Simulation summary

formula  space group  system  experiment  functional  remark  result
Ca2MgPt3Si4  P-4m2  -  -  r2SCAN meta-GGA  -  reflectance trough wavelength 400 nm; R_min at the reflectivity dip 31 %
Cs2SnP2Se6  P21/c  -  -  r²SCAN+rVV10 shifted to the HSE06 gap  -  calculated E_onset − Eg 0.08 eV; direct-transition absorption onset at α = 10 × 10⁴ cm⁻¹ 3.01 eV; direct absorption coefficient at 589 nm 0.00 per μm; ideal solar cell efficiency for a 0.5 μm thick absorber with direct absorption only 7.3 %
Ge  P43212  +1% biaxial strain in the (001) plane  unstrained Ge (P43212): volume 20.45 Å³/atom (diffraction)  DFT (PBEsol)  -  volume 20.7 A^3/atom
Y2GeO5  P21/c  -  -  r2SCAN meta-GGA  -  average partial charge on yttrium by Bader partitioning 2.27 e; average partial charge on germanium by Bader partitioning 2.44 e; average partial charge on oxygen by Bader partitioning -1.39 e
hexagonal VB2 (10-12) grown on cubic Li3Sb (100), coincidence cell 3  -  -  -  r²SCAN+rVV10  this method failed a lab check: work of separation  separation work 2.05 J/m2
Sc2ZrP3  Pnma  -  -  r2SCAN meta-GGA  -  density of states at the Fermi energy 0.23 per eV per atom
LiICl4  P21/c  -  -  r²SCAN+rVV10  -  energy above the ground-state hull 34 meV/atom; cohesive energy Ec 2.30 eV atom⁻¹; crystal density 3.01 g/cm³; heat of formation with spin-orbit effects included -0.913 eV atom⁻¹
AgAl4  I4/mmm  -  -  vdW-DF-cx  -  calculated band gap 0.00 eV